According to r²SCAN, Mn₄Rh₈Ga₃Ge (R3̄m) has a formation energy from the elements of -0.7 eV/atom.
According to r²SCAN, Y₃Ni₄Ga₄ (Immm) has a formation energy from the elements of -0.6 eV/atom.
According to r²SCAN, TiNbO₃N (P1) has a formation energy from the elements of -2.6 eV/atom.
According to BLYP, Ag₃AlS₄ (I4̄2m) (remark: doubtful: it includes the strain energy of another functional's geometry) has a formation energy from the elements of -0.4 eV/atom.
According to HSE06, AuCu (Pm3̄m) has a formation energy from the elements of -0.1 eV/atom. Experimentally, AuCu (P4/mmm) has a formation enthalpy of -18 kJ/mol (320 K).
According to HSE06, Mg₃Y₂Co₂ (Cmmm) (remark: doubtful: it includes the strain energy of another functional's geometry) has a formation energy from the elements of 0.1 eV/atom.
At the r²SCAN level, SrGe₂ (R3̄m) shows a formation energy from the elements of -0.6 eV/atom.
According to revTPSS, GaBr₃ (P2₁/c) (remark: it relaxed far from the starting structure) has a formation energy from the elements of -0.9 eV/atom. Experimentally, GaBr3 (phase not stated) has a formation enthalpy of -92.4 kcal/mol (298 K).
At the r²SCAN level, Hf₂Cu₂Ga₃ (Cmcm) shows a formation energy from the elements of -0.4 eV/atom.
According to rVV10, spinel ZnCr₂Se₄ has a formation energy from the elements of -0.5 eV/atom.
According to r²SCAN, IrSn3Ge (C2/m) has a formation energy from the elements of 0.0 eV/atom.
At the r²SCAN+rVV10 level, ThMnPo₃ (Cmcm) shows a formation energy from the elements of -0.8 eV/atom.
According to r²SCAN+rVV10, TiWO₅ (P1̄) has a formation energy from the elements of -2.8 eV/atom.
According to r²SCAN, AgBi₈Sc₇(BO₃)₁₆ (P1̄) has a formation energy from the elements of -2.5 eV/atom.
At the r²SCAN level, GdPt3 (Pm-3m) shows a formation energy from the elements of -1.0 eV/atom.
According to vdW-DF-C09, thortveitite (Sc₂Si₂O₇) (C2/m) (remark: doubtful: it includes the strain energy of another functional's geometry) has a formation energy from the elements of -3.3 eV/atom.